First-principles data

Q: What does AM05 give for NaInO2 (R-3m, No. 166) (+3.6% biaxial strain in the (0001) plane)?
A: The theoretical minimum direct energy gap is 1.917 eV.
As measured, unstrained NaInO2 (R-3m) has a band gap of 3.85 eV (powder, diffuse reflectance).

Q: What does r2SCAN meta-GGA give for Ce2IrPt4Si3 (Ibam)?
A: The volume per atom is 18 A^3/atom.

Q: What does PBE+D3(BJ) give for In3GaSe2S2 (P3m1, No. 156) (+3% biaxial strain in the (0001) plane, other dimensions held)?
A: The E_strain is 12.13 meV atom⁻¹ and the mean in-plane stress σ∥ (positive = tensile) is 2.510 GPa.

Q: What does SevenNet-l3i5 (machine-learned potential) give for ordered Ta0.4Nb0.6N (P-6m2, No. 187) (-1.2% biaxial strain in the (0001) plane)?
A: The E_strain is 7.710 meV atom⁻¹ and the mean in-plane stress σ∥ (positive = tensile) is -9.572 GPa.

Task: estimate the DFT (PBE) result for CaInGaAs2 (P-3m1, No. 164).
Answer: mass density 4.85 g/cm3, decomposition energy ΔEd (compound minus competing phases) 15 meV atom⁻¹, cohesion energy 3.16 eV/atom and D(EF) 0.017 per eV per atom

Task: estimate the r2SCAN meta-GGA result for rosiaite (PbSb2O6).
Answer: hole conductivity effective mass (directional harmonic mean) 0.678 m_0

Task: estimate the DFT (PBEsol) result for bct Sn (I4/mmm, No. 139).
Answer: volume per atom 26 A^3/atom
In experiments on it, the volume is 29.51 Å³/atom (diffraction).

Task: estimate the r2SCAN meta-GGA result for AgScHf2O6 (P2/m, No. 10).
Answer: theoretical direct band gap 2.93 eV

Task: estimate the r2SCAN meta-GGA result for Au3Ti4N3 (R-3m).
Answer: total magnetic moment per atom 0.0 μ_B/atom

Q: What does DFT (PBE) give for Y3Cu2 (P4/mbm, No. 127)?
A: The enthalpy of formation is -0.2 eV/atom.

Q: What does DFT (PBEsol) give for IrRhAl2 (P4/mmm, No. 123)?
A: The lowest zone-center optical phonon frequency (negative if imaginary) is 137.0 cm⁻¹, the phonon resistivity ρph perpendicular to c at T = 300 K is 5.936 μΩ-cm, the c-axis resistivity due to electron-phonon scattering at 300 K is 5.454 μΩ-cm, the total EPC strength λ is 0.229 and the electronic mean free path at T = 300 K is 51.07 nm.

Task: estimate the PET-OMAD-S (machine-learned potential) result for D022 TaAl3 (-3.6% biaxial strain in the (110) plane).
Answer: E_strain 41.72 meV atom⁻¹ and mean in-plane stress σ∥ (positive = tensile) -12.88 GPa

Task: estimate the r2SCAN+U result for TiTc2O6 (P-31m, No. 162) (no spin).
Answer: enthalpy of formation -2.2 eV/atom

Task: estimate the DFT-LDA result for Be2AlRh3 (P-3m1, No. 164).
Answer: N(E) within ~0.4 eV of EF 0.380 states/eV per atom and energy of mixing ΔE_mix (reference states: BeRh and AlRh, both in space group Pm-3m) -3.699 meV atom⁻¹

Q: What does PBEsol with independent particles and HSE06's gap, at long wavelengths give for Pb2HgF6 (P31c, No. 159) (gap: HSE06, wavelength: 589, thickness: 500)?
A: The independent-particle refractive index in the long-wavelength limit is 1.92 and the long-wavelength birefringence in the independent-particle approximation is 0.018.

Q: What does PET-OMAD-S (machine-learned potential) give for KLaS2 (R-3m)?
A: The lowest zone-center optical phonon frequency (negative if imaginary) is 91.13 cm⁻¹, the lattice thermal conductivity (κxx + κyy + κzz)/3 at 300 K is 1.835 W/mK, the phonon thermal conductivity κph in the plane normal to c at 300 K is 1.958 W/mK, the c-axis lattice thermal conductivity at 300 K is 1.591 W/mK and the Tr(κL)/3 at 300 K with zero isotopic mass variance is 1.839 W/mK.